## orthorhombic NbMo$_{2}$Si$_{6}$ [C222], (001)-plane biaxial strain: +2%
HSE results
computed bandgap energy: 0.00 eV

## Cr3Si-type Mo$_{3}$Al
TM results
computed bandgap energy: 0.00 eV
measured: band gap 0 eV (a metal, no gap)

## Y3Co2Ga3 [Cmcm]
r²SCAN results
computed bandgap energy: 0.00 eV

## monoclinic PtAuTeO$_{6}$ [C2/c]
HSE results
computed bandgap energy: 1.75 eV